DFT results

Experimentally, PbSe (Fm-3m) at ambient pressure has a linear thermal expansion coefficient of 19.4 10⁻⁶/K (298 K) and a standard entropy of 102.5 J/(mol K) (298.15 K, evaluated compilation). Experimentally, PbSe (NaCl type, Fm-3m) at ambient pressure has a Grüneisen parameter of 1.65. Experimentally, PbSe (cubic, Fm-3m) at ambient pressure has a heat capacity of 50.2 J/(mol K) (298 K). Within PET-OMAD-S (machine-learned potential), clausthalite (lead selenide) (PbSe) (under 2 GPa pressure) is found to have an orientation-averaged linear thermal expansion coefficient αL(300 K) of 18.31 ppm/°C, a Gruneisen gamma at room temperature of 2.084, a constant-pressure heat capacity at room temperature of 50.78 J/(mol K) and a standard entropy at 298.15 K of 100.98 J/(mol K).

Within PET-OMAD-S (machine-learned potential), CaMg7Ge4 (P-43m) is found to have an orientation-averaged linear thermal expansion coefficient αL(300 K) of 17.56 ppm/°C, a Gruneisen gamma at room temperature of 1.428, a constant-pressure heat capacity at room temperature of 286.2 J/(mol K) and a standard entropy at 298.15 K of 375.6 J/(mol K).

In the lab, SiC (3C, F-43m) at ambient pressure shows a heat capacity of 27 J/(mol K) (298 K). In the lab, SiC (phase not stated) at ambient pressure shows a Grüneisen parameter of 0.76 (high-temperature value, thermal expansion). In the lab, SiC (β, F-43m) at ambient pressure shows a linear thermal expansion coefficient of 4.3 10⁻⁶/K (ceramic). In the lab, SiC (β, cubic, F-43m) at ambient pressure shows a standard entropy of 16.6 J/(mol K). Within PBE, 3C-silicon carbide (SiC) (No. 216) (under 2 GPa pressure) is found to have an orientation-averaged linear thermal expansion coefficient αL(300 K) of 2.369 ppm/°C, a Gruneisen gamma at room temperature of 0.719, a constant-pressure heat capacity at room temperature of 27.34 J/(mol K) and a standard entropy at 298.15 K of 17.080 J/(mol K).

Measurements on Bi (R-3m) find a linear thermal expansion coefficient of 13 10⁻⁶/K (273 to 373 K), a Grüneisen parameter of 1.1, a heat capacity of 25.1 J/(mol K) (historical Dulong-Petit data) and a standard entropy of 56.7 J/(mol K) (298 K). Within PBEsol, bismuth-I (Bi) is found to have an orientation-averaged linear thermal expansion coefficient αL(300 K) of 9.648 ppm/°C, a Gruneisen gamma at room temperature of 0.901, a constant-pressure heat capacity at room temperature of 25.03 J/(mol K) and a standard entropy at 298.15 K of 55.72 J/(mol K).

Experiment gives ZnO (Fm-3m) a linear thermal expansion coefficient of 15.9 10⁻⁶/K (nanostructure, 298 K, X-ray powder diffraction). Experiment gives ZnO (P63mc) at ambient pressure a standard entropy of 43.64 J/(mol K) (single crystal, 298.15 K, calorimetry). Experiment gives ZnO (wurtzite, P63mc) at ambient pressure a Grüneisen parameter of 0.806 (single crystal, 293 K, ultrasonic pulse). Experiment gives ZnO (zincite, P63mc) at ambient pressure a heat capacity of 40.25 J/(mol K) (298 K). Within PBEsol, rock-salt zinc oxide (ZnO) (under 12 GPa pressure) is found to have an orientation-averaged linear thermal expansion coefficient αL(300 K) of 9.265 ppm/°C, a Gruneisen gamma at room temperature of 1.782, a constant-pressure heat capacity at room temperature of 42.34 J/(mol K) and a standard entropy at 298.15 K of 43.66 J/(mol K).

CsCl-type ruthenium monosilicide (RuSi) was studied in PBEsol, where its orientation-averaged linear thermal expansion coefficient αL(300 K) equals 7.786 ppm/°C, its Gruneisen gamma at room temperature equals 2.185, its constant-pressure heat capacity at room temperature equals 44.72 J/(mol K) and its standard entropy at 298.15 K equals 46.50 J/(mol K).

Lu₂VAsO₈ (No. 119) was studied in PBEsol, where its orientation-averaged linear thermal expansion coefficient αL(300 K) equals 3.888 ppm/°C, its Gruneisen gamma at room temperature equals 0.688, its constant-pressure heat capacity at room temperature equals 224.3 J/(mol K) and its standard entropy at 298.15 K equals 243.0 J/(mol K).

Experiment gives AgCl (Fm-3m) a linear thermal expansion coefficient of 30 10⁻⁶/K (293 to 333 K), a Grüneisen parameter of 2.08 (rock salt, 300 K), a heat capacity of 50.79 J/(mol K) (298 K) and a standard entropy of 96.2 J/(mol K) (chlorargyrite, 298.15 K). rock-salt AgCl (Fm-3m) was studied in LDA, where its orientation-averaged linear thermal expansion coefficient αL(300 K) equals 20.66 ppm/°C, its Gruneisen gamma at room temperature equals 2.066, its constant-pressure heat capacity at room temperature equals 50.32 J/(mol K) and its standard entropy at 298.15 K equals 90.86 J/(mol K).

When CoAl (Pm-3m) is measured, the standard entropy is 54.4 J/(mol K) (cubic, 298 K). B2 cobalt aluminide (CoAl) (No. 221) was studied in PBEsol, where its orientation-averaged linear thermal expansion coefficient αL(300 K) equals 9.155 ppm/°C, its Gruneisen gamma at room temperature equals 1.667, its constant-pressure heat capacity at room temperature equals 43.92 J/(mol K) and its standard entropy at 298.15 K equals 42.26 J/(mol K).

B2 MgRh was studied in PET-OMAD-S (machine-learned potential), where its orientation-averaged linear thermal expansion coefficient αL(300 K) equals 12.56 ppm/°C, its Gruneisen gamma at room temperature equals 1.776, its constant-pressure heat capacity at room temperature equals 46.36 J/(mol K) and its standard entropy at 298.15 K equals 58.06 J/(mol K).

Within PBEsol, chalcopyrite lithium indium telluride (LiInTe2) is found to have an orientation-averaged linear thermal expansion coefficient αL(300 K) of 7.688 ppm/°C, a Gruneisen gamma at room temperature of 0.497, a constant-pressure heat capacity at room temperature of 94.04 J/(mol K) and a standard entropy at 298.15 K of 165.64 J/(mol K).

Experiment gives W (Im-3m) a linear thermal expansion coefficient of 4.5 10⁻⁶/K (α, bcc), a Grüneisen parameter of 1.62 (derived from expansion, compressibility and heat capacity), a heat capacity of 24.71 J/(mol K) (293 K) and a standard entropy of 32.64 J/(mol K) (bcc, 298.15 K). Within PBEsol, tungsten (W) (No. 229) is found to have an orientation-averaged linear thermal expansion coefficient αL(300 K) of 4.390 ppm/°C, a Gruneisen gamma at room temperature of 1.694, a constant-pressure heat capacity at room temperature of 24.21 J/(mol K) and a standard entropy at 298.15 K of 32.98 J/(mol K).

In the lab, CaO (Fm-3m) shows a linear thermal expansion coefficient of 13 10⁻⁶/K (ceramic, 293 to 1273 K), a Grüneisen parameter of 1.27, a heat capacity of 42.18 J/(mol K) (300 K) and a standard entropy of 38.1 J/(mol K) (lime, 298.15 K). B1 calcium oxide (CaO) was studied in PBE, where its orientation-averaged linear thermal expansion coefficient αL(300 K) equals 12.80 ppm/°C, its Gruneisen gamma at room temperature equals 1.619, its constant-pressure heat capacity at room temperature equals 43.42 J/(mol K) and its standard entropy at 298.15 K equals 41.82 J/(mol K).

YHg (Pm-3m) was studied in PBEsol, where its orientation-averaged linear thermal expansion coefficient αL(300 K) equals 12.90 ppm/°C, its Gruneisen gamma at room temperature equals 1.700, its constant-pressure heat capacity at room temperature equals 51.42 J/(mol K) and its standard entropy at 298.15 K equals 101.34 J/(mol K).

As measured, RbF (Fm-3m) has a linear thermal expansion coefficient of 34 10⁻⁶/K (NaCl structure, 298 K, dilatometer), a Grüneisen parameter of 1.43, a heat capacity of 50.6 J/(mol K) (298.15 K) and a standard entropy of 75.3 J/(mol K) (rock-salt, 298 K). B1 rubidium fluoride (RbF) was studied in PET-OMAD-S (machine-learned potential), where its orientation-averaged linear thermal expansion coefficient αL(300 K) equals 37.05 ppm/°C, its Gruneisen gamma at room temperature equals 1.762, its constant-pressure heat capacity at room temperature equals 50.90 J/(mol K) and its standard entropy at 298.15 K equals 81.06 J/(mol K).

rock-salt ScP (Fm-3m) was studied in PET-OMAD-S (machine-learned potential), where its orientation-averaged linear thermal expansion coefficient αL(300 K) equals 11.34 ppm/°C, its Gruneisen gamma at room temperature equals 1.663, its constant-pressure heat capacity at room temperature equals 44.82 J/(mol K) and its standard entropy at 298.15 K equals 46.82 J/(mol K).

In experiments on Mo (Im-3m), the linear thermal expansion coefficient is 5.1 10⁻⁶/K (298 to 373 K), the Grüneisen parameter is 1.57 (bcc, 298 K, from expansion, compressibility and heat capacity), the heat capacity is 24 J/(mol K) (bcc, 293 K) and the standard entropy is 6.83 cal/(mol K) (298 K, low-temperature calorimetry). Within PET-OMAD-S (machine-learned potential), body-centered cubic molybdenum (Mo) is found to have an orientation-averaged linear thermal expansion coefficient αL(300 K) of 5.478 ppm/°C, a Gruneisen gamma at room temperature of 1.688, a constant-pressure heat capacity at room temperature of 23.44 J/(mol K) and a standard entropy at 298.15 K of 29.00 J/(mol K).

Within PET-OMAD-S (machine-learned potential), ZrSc3Ru4 (Im-3m) is found to have an orientation-averaged linear thermal expansion coefficient αL(300 K) of 8.941 ppm/°C, a Gruneisen gamma at room temperature of 1.674, a constant-pressure heat capacity at room temperature of 189.20 J/(mol K) and a standard entropy at 298.15 K of 246.16 J/(mol K).

As measured, ZnS (F-43m) has a linear thermal expansion coefficient of 6.36 10⁻⁶/K (zincblende, 300 K), a Grüneisen parameter of -0.14 (zincblende, low-temperature limit, from thermal expansion), a heat capacity of 46 J/(mol K) (sphalerite) and a standard entropy of 57.7 J/(mol K) (298 K, more stable of two crystalline forms). Within PET-OMAD-S (machine-learned potential), zinc-blende ZnS (F-43m) is found to have an orientation-averaged linear thermal expansion coefficient αL(300 K) of 6.286 ppm/°C, a Gruneisen gamma at room temperature of 0.736, a constant-pressure heat capacity at room temperature of 45.22 J/(mol K) and a standard entropy at 298.15 K of 58.80 J/(mol K).

When C (diamond, Fd-3m) at ambient pressure is measured, the linear thermal expansion coefficient is 1 10⁻⁶/K (300 K, type IIa), the Grüneisen parameter is 1.1 (derived from expansion, compressibility and heat capacity), the heat capacity is 6.07 J/(mol K) (298 K) and the standard entropy is 2.4 J/(mol K) (298 K). Within PBEsol, cubic diamond (carbon) (C) (under 4 GPa pressure) is found to have an orientation-averaged linear thermal expansion coefficient αL(300 K) of 0.968 ppm/°C, a Gruneisen gamma at room temperature of 0.732, a constant-pressure heat capacity at room temperature of 6.210 J/(mol K) and a standard entropy at 298.15 K of 2.362 J/(mol K).

CsCl-type BeNi was studied in PET-OMAD-S (machine-learned potential), where its orientation-averaged linear thermal expansion coefficient αL(300 K) equals 10.66 ppm/°C, its Gruneisen gamma at room temperature equals 1.514, its constant-pressure heat capacity at room temperature equals 39.66 J/(mol K) and its standard entropy at 298.15 K equals 36.26 J/(mol K).

Experimentally, HfB2 (P6/mmm) has a linear thermal expansion coefficient of 5.7 10⁻⁶/K, a heat capacity of 11.89 cal/(mol K) (293 K) and a standard entropy of 10.2 cal/(mol K) (298 K). Within PET-OMAD-S (machine-learned potential), AlB2-type hafnium diboride (HfB2) (No. 191) is found to have an orientation-averaged linear thermal expansion coefficient αL(300 K) of 4.811 ppm/°C, a Gruneisen gamma at room temperature of 1.135, a constant-pressure heat capacity at room temperature of 50.61 J/(mol K) and a standard entropy at 298.15 K of 45.93 J/(mol K).

ordered Sr₀.₅Ca₀.₅ (No. 123) was studied in PET-OMAD-S (machine-learned potential), where its orientation-averaged linear thermal expansion coefficient αL(300 K) equals 23.30 ppm/°C, its Gruneisen gamma at room temperature equals 1.132, its constant-pressure heat capacity at room temperature equals 25.11 J/(mol K) and its standard entropy at 298.15 K equals 47.66 J/(mol K).

In the lab, GaAs (F-43m) shows a linear thermal expansion coefficient of 5.9 10⁻⁶/K (zincblende, 300 K), a Grüneisen parameter of 0.75 (high-temperature value, thermal expansion), a heat capacity of 50.6 J/(mol K) (zincblende, 300 K) and a standard entropy of 15.34 cal/(mol K) (single crystal, 298 K). Within PBEsol, cubic gallium arsenide (GaAs) is found to have an orientation-averaged linear thermal expansion coefficient αL(300 K) of 6.112 ppm/°C, a Gruneisen gamma at room temperature of 0.747, a constant-pressure heat capacity at room temperature of 46.70 J/(mol K) and a standard entropy at 298.15 K of 66.24 J/(mol K).